Simulation summary

[PBE] fcc iridium, +3% biaxial strain in the (001) plane: DOS within ~0.2 eV of EF = 1.026 states/eV per atom, Fermi velocity averaged over the Fermi surface = 7.164 10⁵ m/s, ħω_p (directional average) = 10.16 eV, ħω_p,ab = 10.29 eV, ωp ∥ c = 9.902 eV, ρ × λ (directional average) = 3.779 10⁻¹⁶ Ω m² [measured: Ir (Fm-3m): product of resistivity and mean free path 3.8 10⁻¹⁶ Ω m² (film, 295 K, by Fuchs' model, Fuchs-Sondheimer fit of resistivity against thickness)]
[r2SCAN] rock-salt tantalum carbide: DOS within ~0.2 eV of EF = 0.304 states/eV per atom, Fermi velocity averaged over the Fermi surface = 9.961 10⁵ m/s
[r2SCAN] WMoGe [P3m1, No. 156] (remark: doubtful): DOS within ~0.2 eV of EF = 0.703 states/eV per atom
[PBE] lutetium diboride [P6/mmm, No. 191], on the lattice of MgB2: DOS within ~0.2 eV of EF = 0.279 states/eV per atom, Fermi velocity averaged over the Fermi surface = 7.073 10⁵ m/s
[r2SCAN] Ti2InGe [P63/mmc]: DOS within ~0.2 eV of EF = 0.594 states/eV per atom, Voigt–Reuss–Hill shear modulus = 48.37 GPa, VRH Young's modulus = 123.5 GPa, elastic constant C11 = 132.8 GPa, elastic constant C12 = 59.15 GPa, elastic constant C13 = 75.89 GPa
[LDA (VWN)] NaCl-type scandium antimonide: DOS within ~0.2 eV of EF = 0.185 states/eV per atom, Fermi velocity averaged over the Fermi surface = 6.844 10⁵ m/s
[PBE] Li₃Ga₂ [R3̄m, No. 166], +5.4% shear strain between [0001] and [11-20]: DOS within ~0.2 eV of EF = 0.180 states/eV per atom, ħω_p (directional average) = 5.708 eV, ρ × λ (directional average) = 15.19 10⁻¹⁶ Ω m²
[r2SCAN] WMoB [P3m1, No. 156]: DOS within ~0.2 eV of EF = 0.380 states/eV per atom, Fermi velocity averaged over the Fermi surface = 6.107 10⁵ m/s, Voigt–Reuss–Hill shear modulus = 168.5 GPa, VRH Young's modulus = 422.1 GPa, elastic constant C11 = 504.3 GPa, elastic constant C12 = 147.9 GPa